Computed values

PBEsol+DMFT gives C2PSiV4 (P-6m2, no. 187) an electronic heat capacity coefficient γ of 14.408 mJ/(mol K²).
r²SCAN predicts that LaZn11 (I4_1/amd, no. 141) has an energy above hull of 0.0 meV/atom, a cohesive energy of 1.94 eV/atom, a states at Fermi level of 0.25 per eV per atom, an unenhanced Sommerfeld coefficient of 7.1 mJ/(mol K²) and a density of 7.54 g/cm³. In experiments on it, the Sommerfeld coefficient is 10.3 mJ/(mol K²) and the density is 7.27 g/cm³ (BaCd11 type, X-ray density, X-ray powder diffraction).
r²SCAN predicts that Co4GaMn15 (P4/mmm, no. 123) has an energy above hull of 82 meV/atom, a cohesive energy of 3.60 eV/atom, a states at Fermi level of 0.76 per eV per atom, an unenhanced Sommerfeld coefficient of 35.8 mJ/(mol K²) and a density of 7.07 g/cm³.
r²SCAN predicts that In2HfO5 (Pnma) has an isochoric heat capacity (50 K) of 32.0 J/(mol K), an isochoric heat capacity (100 K) of 74.4 J/(mol K), an isochoric heat capacity (200 K) of 131.2 J/(mol K), an isochoric heat capacity (298 K) of 159.2 J/(mol K), an isochoric heat capacity (600 K) of 187.2 J/(mol K) and an isochoric heat capacity (1000 K) of 194.4 J/(mol K).
r²SCAN gives Y6FeAs2 (Pmc21) an energy above hull of 106 meV/atom, a cohesive energy of 4.61 eV/atom, a states at Fermi level of 0.48 per eV per atom, an unenhanced Sommerfeld coefficient of 10.08 mJ/(mol K²) and a density of 5.41 g/cm³.
r2SCAN+rVV10 predicts that NbPd3Se4 (P-43m, no. 215) has an energy above hull of 145 meV/atom, a cohesive energy of 4.32 eV/atom, a states at Fermi level of 1.22 per eV per atom, an unenhanced Sommerfeld coefficient of 22.96 mJ/(mol K²) and a density of 6.21 g/cm³.
r2SCAN, harmonic, at constant volume predicts that CuNbSi (Pnma, no. 62) (element: Cu) has a harmonic heat capacity at 298 K by r2SCAN of 66.0 J/(mol K).
PBEsol+DMFT predicts that AlV3 (P6_3/mmc, no. 194) has an electronic heat capacity coefficient γ of 18.376 mJ/(mol K²).
r²SCAN predicts that CaHf2N3 (P6_3/mmc, no. 194) has an energy above hull of 18 meV/atom, a cohesive energy of 6.71 eV/atom, a states at Fermi level of 0.18 per eV per atom, an unenhanced Sommerfeld coefficient of 2.58 mJ/(mol K²), a density of 9.74 g/cm³ and a formation energy with spin-orbit coupling of -1.839 eV/atom.
PBEsol+DMFT predicts that Ti4PtAg (P4/mmm) has an electronic heat capacity coefficient γ of 9.726 mJ/(mol K²).
r²SCAN gives CrCuHfS4 (Imma, no. 74) a vibrational entropy (50 K) of 18.9 J/(mol K), a vibrational entropy (100 K) of 59.5 J/(mol K), a vibrational entropy (200 K) of 138.6 J/(mol K), a vibrational entropy (298 K) of 198.1 J/(mol K), a vibrational entropy (600 K) of 312.9 J/(mol K) and a vibrational entropy (1000 K) of 400.4 J/(mol K).
r2SCAN+rVV10 predicts that Cl4Cs2I2Pd (I4/mmm, no. 139) has an isochoric heat capacity (50 K) of 122.4 J/(mol K), an isochoric heat capacity (100 K) of 172.8 J/(mol K), an isochoric heat capacity (200 K) of 206.1 J/(mol K), an isochoric heat capacity (298 K) of 215.1 J/(mol K), an isochoric heat capacity (600 K) of 222.3 J/(mol K) and an isochoric heat capacity (1000 K) of 223.2 J/(mol K).
r²SCAN predicts that rock-salt SSc has an energy above hull of 16 meV/atom, a cohesive energy of 5.60 eV/atom, a states at Fermi level of 0.51 per eV per atom, an unenhanced Sommerfeld coefficient of 2.42 mJ/(mol K²) and a density of 3.62 g/cm³. Measurements on SSc (Fm-3m) find a Sommerfeld coefficient of 5.16 mJ/(mol K²) (below 9 K, from the specific heat, on a polycrystal) and a density of 3.59 g/cm³ (pycnometry).
r²SCAN gives Mg3Ni2Ga9 (Immm) an energy above hull of 54 meV/atom, a cohesive energy of 3.05 eV/atom, a states at Fermi level of 0.23 per eV per atom, an unenhanced Sommerfeld coefficient of 7.6 mJ/(mol K²) and a density of 6.03 g/cm³.
r²SCAN gives La3RuSn (Pm, no. 6) an energy above hull of 26 meV/atom, a cohesive energy of 4.88 eV/atom, a states at Fermi level of 0.66 per eV per atom, an unenhanced Sommerfeld coefficient of 7.75 mJ/(mol K²), a density of 6.90 g/cm³ and a formation energy with spin-orbit coupling of -0.606 eV/atom.
r²SCAN predicts that Al2CoIr2Ti2V (P-4m2, no. 115) has an energy above hull of 0.0 meV/atom, a cohesive energy of 5.90 eV/atom, a states at Fermi level of 0.15 per eV per atom, an unenhanced Sommerfeld coefficient of 2.72 mJ/(mol K²), a density of 9.54 g/cm³ and a formation energy with spin-orbit coupling of -0.872 eV/atom.
r2SCAN+rVV10 predicts that MgRbSnTe3 (P2_1/m, no. 11) has an energy above hull of 81 meV/atom, a cohesive energy of 3.03 eV/atom, a states at Fermi level of 0.34 per eV per atom, an unenhanced Sommerfeld coefficient of 4.80 mJ/(mol K²), a density of 4.64 g/cm³ and a formation energy with spin-orbit coupling of -0.748 eV/atom.
PBEsol+DMFT gives CoHfIrSc (F-43m, no. 216) an electronic heat capacity coefficient γ of 15.568 mJ/(mol K²).
r²SCAN gives HfZr2NiIr2Al3 (Amm2) an energy above hull of 18 meV/atom, a cohesive energy of 6.17 eV/atom, a states at Fermi level of 0.42 per eV per atom, an unenhanced Sommerfeld coefficient of 8.82 mJ/(mol K²), a density of 9.77 g/cm³ and a formation energy with spin-orbit coupling of -0.906 eV/atom.
r²SCAN gives AlCu2Sr2Zn (Ibam, no. 72) an energy above hull of 92 meV/atom, a cohesive energy of 2.89 eV/atom, a states at Fermi level of 0.69 per eV per atom, an unenhanced Sommerfeld coefficient of 9.84 mJ/(mol K²) and a density of 4.56 g/cm³.
r2SCAN+rVV10 gives glassy In2O3–ZnO–ZrO2 (30.7 mol% In2O3, 39.2 mol% ZnO, 30.1 mol% ZrO2) (remark: a learned potential made the glass) a vibrational entropy at 300 K of 2.67 k_B per atom and a zero-point energy of 60.6 meV/atom.
PBEsol+DMFT predicts that W4CoGaS8 (F-43m) has an electronic heat capacity coefficient γ of 37.69 mJ/(mol K²).
PBEsol+DMFT gives the (100) surface of ScNi2Ge2 (I4/mmm) (3.9 Å film) an electronic heat capacity coefficient γ of 9.865 mJ/(mol K²).
PBEsol+DMFT gives Ir5Cu (P4/mmm) (on the lattice of Ni5Cu) an electronic heat capacity coefficient γ of 8.178 mJ/(mol K²).
PBEsol+DMFT predicts that Al2CoSn (P63/mmc) has an electronic heat capacity coefficient γ of 6.840 mJ/(mol K²).
r2SCAN+rVV10 predicts that FeMo2O10 (P-1, no. 2) has an isochoric heat capacity (50 K) of 48 J/(mol K), an isochoric heat capacity (100 K) of 113 J/(mol K), an isochoric heat capacity (200 K) of 199 J/(mol K), an isochoric heat capacity (298 K) of 243 J/(mol K), an isochoric heat capacity (600 K) of 294 J/(mol K) and an isochoric heat capacity (1000 K) of 312 J/(mol K).
r²SCAN predicts that Hf2NiZn (P4/mmm, no. 123) has an energy above hull of 90 meV/atom, a cohesive energy of 5.00 eV/atom, a states at Fermi level of 0.68 per eV per atom, an unenhanced Sommerfeld coefficient of 6.44 mJ/(mol K²), a density of 11.92 g/cm³ and a formation energy with spin-orbit coupling of -0.286 eV/atom.
r²SCAN gives HfRu3Al2 (P4/mmm) an energy above hull of 28 meV/atom, a cohesive energy of 6.15 eV/atom, a states at Fermi level of 0.64 per eV per atom, an unenhanced Sommerfeld coefficient of 9.00 mJ/(mol K²), a density of 10.21 g/cm³ and a formation energy with spin-orbit coupling of -0.749 eV/atom.
PBEsol+DMFT gives Co2TaAl3 (Cmmm) an electronic heat capacity coefficient γ of 12.786 mJ/(mol K²).
r²SCAN gives Ag4Au4Te (I4/mmm, no. 139) an energy above hull of 92 meV/atom, a cohesive energy of 3.04 eV/atom, a states at Fermi level of 0.31 per eV per atom, an unenhanced Sommerfeld coefficient of 6.48 mJ/(mol K²), a density of 13.4 g/cm³ and a formation energy with spin-orbit coupling of 0.014 eV/atom.
PBEsol+DMFT predicts that FeIrSe6Sr (P312, no. 149) has an electronic heat capacity coefficient γ of 26.109 mJ/(mol K²).
PBEsol+DMFT gives MgNV3 (Pm-3m, no. 221) an electronic heat capacity coefficient γ of 36.865 mJ/(mol K²).